DFT results

| Compound | Symmetry | System | expt. | Functional | Remark | Result |
|---|---|---|---|---|---|---|
| intermetallic Ta2W3Mo | Cmmm, no. 65 | - | - | DFT (r2SCAN) | - | imaginary dielectric function ε_2 (interband only) at 3 eV 19; imaginary dielectric function ε_2 (interband only) at 5 eV 22 |
| La4Bi2S9 | Pnma | N on S's site, site 4c at 0.44 0.25 0.21, in the growth that favours it most | - | r2SCAN+rVV10 with HSE06 band edges | - | formation energy E_f of the defect with charge +1 for a Fermi level at the top of the valence band 2.72 eV; formation energy E_f of the defect with charge -1 for a Fermi level at the top of the valence band 3.88 eV |
| CdMg2S2Se | Cmc21, no. 36 | Ni(Mg) | - | r2SCAN+rVV10 with HSE06 band edges | - | emission linewidth at room temperature for electron capture by the +1 charge state 0.36 eV |
| calcium rhodium copper antimonide Ca2Rh3CuSb4 | P-4m2, no. 115 | - | - | DFT (r2SCAN) | - | CIE L* 72; CIELAB a* 3; b* value 16; chroma (C*_ab) 17 |
| intermetallic Co3CuIn2 | P3m1, no. 156 | - | - | DFT (PBEsol) | - | magnetic moment per atom 0.7 μ_B/atom |
| BaMnTeO6 | P312 | - | - | DFT (r2SCAN) | - | D_calc 5.25 g/cm³; decomposition energy (negative if stable) -66 meV atom⁻¹; E_coh 4.76 eV per atom |
| Cs2LiNbS4 | P-1 | holes | - | HSE06 with spin–orbit coupling | - | absolute Seebeck coefficient S(T = 900 K) at doping level N = 1e+18 cm⁻³ 782 uV/K; absolute Seebeck coefficient S(T = 900 K) at doping level N = 1e+19 cm⁻³ 584 uV/K; absolute Seebeck coefficient S(T = 900 K) at doping level N = 1e+20 cm⁻³ 386 uV/K; absolute Seebeck coefficient S(T = 900 K) at doping level N = 1e+21 cm⁻³ 190 uV/K |
| LaCu2 on zinc selenide (110) | - | - | - | DFT (r2SCAN) | - | γ_int -1.35 J m⁻² |
| C2N2Nb3V | Pmm2, no. 25 | - | - | DFT (PBEsol) | without LO-TO splitting | maximum zone-center phonon frequency (no LO-TO splitting) 724 1/cm |
| intermetallic Ni6RhCu | Fmmm, no. 69 | - | - | DFT (r2SCAN) | - | magnetic moment per atom 0.7 μ_B/atom |
| Na2InGaS4 | I-4 | - | - | MS-PBEl | - | ΔE_f -0.9 eV per atom |
| platinum germanide Pt2Ge | P4/nmm, no. 129 | - | - | DFT (r2SCAN) | - | D_calc 16.1 g/cm³ |
| SiTe4Zr | Cmc21, no. 36 | - | - | hybrid DFT (HSE06) | - | theoretical minimum direct energy gap 0.88 eV |
| intermetallic SrAg3Al2 | Pnma, no. 62 | - | - | DFT (r2SCAN) | - | avg. Bader charge (Sr) 1.42 e; avg. Bader charge (Ag) -1.17 e; avg. Bader charge (Al) 1.05 e |
| zirconium vanadium fluoride ZrVF6 | Fm-3m, no. 225 | - | - | r2SCAN+U | - | average spin moment per V atom including induced moments 3 μB |
| CsMg2Cd2P3 | P4mm | - | - | SCAN | - | ΔE_f -0.5 eV per atom |
| cobalt nitride Co6N | P-31m, no. 162 | - | - | r2SCAN-L | - | average DOS within approximately ±0.2 eV of the Fermi level 1.087 states/eV per atom; spin polarization ratio near the Fermi energy -52.26 %; maximum local spin moment 1.631 μB |
| potassium gold selenide KAuSe | Cmcm, no. 63 | holes | - | HSE06 with spin–orbit coupling | - | maximum PF/τ at room temperature with a Seebeck coefficient of at least 100 μV/K in magnitude 5.0 ×10¹⁰ W/(m K² s) |
| Au5Ag4Zn | P4/mmm | - | - | DFT (PBEsol) | - | c33 167.8 GPa; c44 44.41 GPa; Poisson's ratio (Voigt–Reuss–Hill average) 0.401; longitudinal wave velocity of the polycrystalline aggregate 3.542 km/s; isotropic aggregate V_S 1.440 km/s; elastic Debye temperature θ_D 190.7 K |
| nickel tin silicide Ni9SnSi2 | P4/mmm, no. 123 | - | - | DFT (r2SCAN) | - | V_zz at the Sn nucleus 3.72 ×10²¹ V/m²; quadrupole asymmetry parameter for tin 0.00; V_zz at the Si nucleus -0.34 ×10²¹ V/m²; quadrupole asymmetry parameter for silicon 0.00 |
| Li3TaO4 | C2/m | +2% biaxial strain in the (001) plane | - | DFT (PBEsol) | - | elastic strain energy 4.714 meV atom⁻¹; average in-plane normal stress (+ tensile, − compressive) 3.894 GPa |
| CsRbSiTeSe2 | C2/m | - | - | r2SCAN+rVV10 | - | energy above the convex hull 1 meV atom⁻¹; E_coh 3.44 eV per atom; D_calc 4.01 g/cm³; formation energy per atom including spin-orbit coupling -1.051 eV per atom |
| HfMoS2Te2 | P3m1, no. 156 | - | - | LDA (VWN) | - | average DOS within approximately ±0.2 eV of the Fermi level 0.402 states/eV per atom |
| intermetallic VRh2Zn | Pmmm, no. 47 | - | - | DFT (r2SCAN) | - | stiffness coefficient c44 112 GPa; stiffness coefficient c55 123 GPa; stiffness coefficient c66 116 GPa |
| chromium tin selenide CrSnSe4 | C2/m, no. 12 | - | - | r2SCAN+rVV10 | - | magnetic moment per atom 0.0 μ_B/atom |
| CsCl-type BrCs | - | - | highest zone-centre phonon 76.39 cm⁻¹ (measured phonon dispersion) | r2SCANh | without LO-TO splitting | maximum zone-center phonon frequency (no LO-TO splitting) 69 1/cm |
| ZrTiMoIr | F-43m | neutral H interstitial, 32-atom cell | - | DFT (r2SCAN) | - | average DOS within approximately ±0.4 eV of the Fermi level 0.674 states/eV per atom |
| zinc-blende MgS | - | at 300 K | - | DFT (r2SCAN) | - | median free path of the heat carriers 65 nm; κ-weighted median phonon speed 3.6 km/s; median relaxation time of heat-carrying phonons 16 ps |
| Ba3MgO9Sb2 | P63/mmc, no. 194 | (10-10) surface plane | - | DFT (r2SCAN) | - | surface energy per unit area 1.1 J m⁻² |
| intermetallic Pt2IrCu3 | P4/mmm, no. 123 | - | - | DFT (PBEsol) | - | electron-phonon resistivity at 300 K 15 μΩ-cm |
| intermetallic Fe4RuIr3 | I4/mmm, no. 139 | - | - | DFT (r2SCAN) | - | N(E_F) 0.30 per eV per atom |
| yttrium bismuth selenide YBiSe3 | P21/m, no. 11 | Se(Bi), in the growth that favours it most | - | r2SCAN+rVV10 with HSE06 band edges | - | defect formation energy at mid-gap 1.64 eV |